Simulation summary

Q: What does r2SCAN+rVV10 give for YPu3Te4 (Cmmm, #65)?
A: The electronic density of states N(E_F) with SO coupling is 0.96 per eV per atom.

Q: What does optPBE-vdW give for 3R-TaS2 (remark: without LO-TO splitting)?
A: The maximum zone-center phonon frequency (no LO-TO splitting) is 386 cm^-1.
As measured, TaS2 (2H, P63/mmc) has a highest zone-centre phonon of 400 cm⁻¹ (Raman spectroscopy).

Q: What does r2SCAN give for the (101) Zr4AuGe surface (P4/mcc, #124) (6.3 Å film)?
A: The surface energy per unit area is 1.74 J m-2.

Task: estimate the r2SCAN result for TiNb6Mo3 (P21/m).
Answer: average atomic basin volume of titanium from Bader analysis 12.1 Å3, average atomic basin volume of niobium from Bader analysis 17.1 Å3 and average atomic basin volume of molybdenum from Bader analysis 18.8 Å3

Task: estimate the r2SCAN+rVV10 result for Nb2PtSe6 (C2/m, #12).
Answer: ⟨q_Bader⟩(Pt) 0.19 e, ⟨q_Bader⟩(Nb) 1.56 e and ⟨q_Bader⟩(Se) -0.55 e

Q: What does r2SCAN with HSE06 band edges give for Cu_Bi in BiCuOSe (P4/nmm, #129) (in the growth that favours it most) (remark: further charges may be stable)?
A: The defect formation energy with E_F halfway between the VBM and CBM is 0.42 eV.

Q: What does r2SCAN+rVV10 give for LiInThCl6 (P-31c, #163)?
A: The electron density-of-states effective mass is 25 mₑ, the conduction band effective density of states N_c at 300 K is 3.2e+21 per cm³, the energy distance from the lowest conduction band to the next is 0.00 eV, the hole mass is 1.1 mₑ, the hole DOS effective mass is 1.1 mₑ and the effective DOS N_v (T = 300 K) is 2.7e+19 per cm³.

Q: What does r2SCAN give for Sr4Ta2O9 (P21/c, #14)?
A: The first-neighbor distance r(Ta–O) is 1.90 Å and the first-neighbor distance r(Sr–O) is 2.39 Å.

Task: estimate the r2SCAN+SOC result for Hf6FeGe2 (P-62m).
Answer: orbital moment μ_L of Fe for spins parallel to the a axis 0.032 μ_B

Task: estimate the r2SCAN result for Sc4AuS2 (Cmcm).
Answer: principal EFG component V_zz at the S site 0.41 ×10²¹ V/m², η_Q(S) 0.44, absolute value of the nuclear quadrupole coupling constant of sulfur 0.685 MHz and highest zero-field quadrupole resonance frequency of the S nuclei 0.354 MHz

Task: estimate the LDA result for a neutral As interstitial in In3GaAs4 (Pm) (32-atom cell, from the pure elements) (remark: doubtful: it includes the strain energy of another functional's geometry).
Answer: ΔE_f 1.86 eV

Task: estimate the SCAN+rVV10 result for Ba2YAlO5 (Imma, #74).
Answer: m_e* 0.59 mₑ

Q: What does r2SCAN give for CoNiPt4 (P4/mmm)?
A: The lightness in the CIE L*a*b* color space is 87, the color coordinate a* is 0.00, the CIE b* is 3 and the C* is 3.

Task: estimate the r2SCAN+U shifted to the HSE06 gap result for AgMn(PO4)2 (C2/m).
Answer: calculated absorption onset relative to the band gap 0.37 eV, photon energy at which the direct absorption coefficient reaches 10 μm⁻¹ 2.36 eV, 589 nm absorption coefficient due to k-conserving transitions 0.81 per μm and ideal PCE at 0.5 μm absorber thickness (direct transitions only) 18.2 %

Task: estimate the r2SCAN+U+rVV10 result for Rb3CaCr2Br9 (P-3m1, #164).
Answer: net magnetic moment μ 0.53 μ_B/atom

Task: estimate the HSE06 result for NaY2SbO6 (R3).
Answer: calculated smallest direct band-gap energy E_g,dir 5.41 eV, calculated band gap with SOC 5.16 eV and calculated E_g^dir (with SOC) 5.39 eV

Q: What does r2SCAN give for Hf2ZrZn (P4mm)?
A: The atomic volume is 20.5 Å³ per atom.

Q: What does r2SCAN give for Y2GeMoO8 (I-4, #82)?
A: The band center of the strongest IR absorption is 774 cm^-1, the IR intensity of the most intense mode is 2628 km/mol, the total IR intensity is 10895 km/mol and the largest ω_LO among the polar modes is 885 cm^-1.

Task: estimate the r2SCAN result for La5Ru2Sn (I4/mcm, #140).
Answer: R(450 nm) 56 %, R(550 nm) 58 %, R(633 nm) 58 % and R(650 nm) 58 %

Task: estimate the r2SCAN result for CaO (P63/mmc, #194) (at 600 K).
Answer: phononic part of the thermal conductivity 6.5 W/m-K, isotopically pure κ_ph 6.6 W/m-K, κ_lat (grain size 100 nm) 5.7 W/m-K, lattice thermal diffusivity 2.3 mm²/s, C_V per unit volume 2.87 MJ/(m³ K) and mode-heat-capacity-weighted average anharmonic linewidth as a percentage of frequency 4.0

Q: What does HSE12s give for Fe5BrO8 (Pm, #6) (close pair)?
A: The electronic DOS in a window of about ±0.4 eV centered on the Fermi energy is 0.006 states/eV per atom, the net spin magnetization integrated over the cell is 46 μ_B and the maximum site-projected spin moment is 4.254 μ_B.

Q: What does r2SCAN give for K2BaO (P4/nmm, #129)?
A: The net magnetic moment μ is 0.00 μ_B/atom.

Task: estimate the PET-MAD-S 1.6 (machine-learned potential) result for Cd2Pb4Sn6Te10SeS (P1, #1).
Answer: transverse elastic wave velocity in the polycrystal 1.443 km/s and θ_D from elastic constants 150.2 K

Q: What does r2SCAN give for NiPd2Ag (P4/mmm, #123)?
A: The principal EFG component V_zz at the Ni site is 1.45 ×10²¹ V/m², the η_Q(Ni) is 0.00, the absolute value of the nuclear quadrupole coupling constant of nickel is 5.67 MHz, the highest zero-field quadrupole resonance frequency of the Ni nuclei is 2.84 MHz, the principal EFG component V_zz at the Pd site is 0.31 ×10²¹ V/m² and the η_Q(Pd) is 0.00.